DFT results

HISS run on orthorhombic YSi (yttrium monosilicide) [Cmcm], at the lattice parameters of LuSi (remark: without LO-TO splitting) finished: highest optical phonon frequency at Γ = 402 1/cm
optPBE-vdW run on InAl2B2N5 [Imm2] (remark: without LO-TO splitting) finished: highest optical phonon frequency at Γ = 910 1/cm
r2SCAN run on triclinic BiLi₂RbBr₃Cl₃ [P1], ε_biax = +1% in the (100) plane (remark: without LO-TO splitting) finished: highest optical phonon frequency at Γ = 275 1/cm
HISS run on monoclinic CdCu₂SiSeTe₃ [Cm], -1% uniaxial deformation along [100] (remark: without LO-TO splitting) finished: highest optical phonon frequency at Γ = 404 1/cm
r2SCAN run on tetragonal Fe₂TbB₂ [I4/mmm] (remark: without LO-TO splitting) finished: highest optical phonon frequency at Γ = 541 1/cm
r2SCAN run on Sc2GeO5 [Amm2] (remark: without LO-TO splitting) finished: highest optical phonon frequency at Γ = 779 1/cm
PBEsol run on monoclinic AlGaIn₂Se₆ [C2/c] (remark: without LO-TO splitting) finished: highest optical phonon frequency at Γ = 386 1/cm
r2SCAN run on orthorhombic AlAg₂Na₂ [Immm] (remark: without LO-TO splitting) finished: highest optical phonon frequency at Γ = 298 1/cm
LDA run on RbBC [P63/mmc] (remark: without LO-TO splitting) finished: highest optical phonon frequency at Γ = 800 1/cm
MACE-MPA-0 (machine-learned potential) run on monoclinic Sr₉Te₂Se [C2/m], at the lattice parameters of Ba₉Te₂Se (remark: without LO-TO splitting) finished: highest optical phonon frequency at Γ = 93 1/cm
PET-OMAD-S (machine-learned potential) run on trigonal Al₃B₃P₄As₂ [P3m1] (remark: without LO-TO splitting) finished: highest optical phonon frequency at Γ = 739 1/cm
r2SCAN+rVV10 run on Mo2TiS5Se [Cm] (remark: without LO-TO splitting) finished: highest optical phonon frequency at Γ = 455 1/cm
MACE-MPA-0 (machine-learned potential) run on tetragonal Zr₅Hf₄Mg [P4/mmm] (remark: without LO-TO splitting) finished: highest optical phonon frequency at Γ = 224 1/cm
r2SCAN run on B-type terbium(III) oxide (remark: without LO-TO splitting) finished: highest optical phonon frequency at Γ = 614 1/cm; vs observed: Tb2O3 (C-type cubic bixbyite, Ia-3): highest zone-centre phonon 576.4 cm⁻¹ (Raman scattering)
r2SCAN+rVV10 run on tetragonal PbF₄ (lead tetrafluoride) [I4/mmm] (remark: without LO-TO splitting) finished: highest optical phonon frequency at Γ = 603 1/cm
r2SCAN+rVV10 run on orthorhombic ZnSmCsTe₃ [Cmcm] (remark: without LO-TO splitting) finished: highest optical phonon frequency at Γ = 186 1/cm
LDA run on rhombohedral BiMgCaI [R-3m] (remark: without LO-TO splitting) finished: highest optical phonon frequency at Γ = 250 1/cm
MACE-MPA-0 (machine-learned potential) run on cubic CoAuMnGe [F-43m] (remark: without LO-TO splitting) finished: highest optical phonon frequency at Γ = 181 1/cm
BLYP run on rocksalt lead selenide (remark: negative for an imaginary frequency, so the structure is unstable in this method; without LO-TO splitting) finished: highest optical phonon frequency at Γ = -38 1/cm; vs observed: zone-centre TO phonon 44 cm⁻¹ (NaCl type, 77 K)
LDA run on NaBeN [P63/mmc] (remark: without LO-TO splitting) finished: highest optical phonon frequency at Γ = 825 1/cm
MACE-MPA-0 (machine-learned potential) run on tetragonal HfGeTe [P4/nmm] (remark: without LO-TO splitting) finished: highest optical phonon frequency at Γ = 167 1/cm
r2SCAN run on Ho-211 (CuHo₂BaO₅) (remark: without LO-TO splitting) finished: highest optical phonon frequency at Γ = 612 1/cm
CAM-B3LYP+SOC run on LaBiAl2O6 [R3] (remark: without LO-TO splitting) finished: highest optical phonon frequency at Γ = 768 1/cm
PBEsol run on cubic SnRhHfLi [F-43m] (remark: without LO-TO splitting) finished: highest optical phonon frequency at Γ = 397 1/cm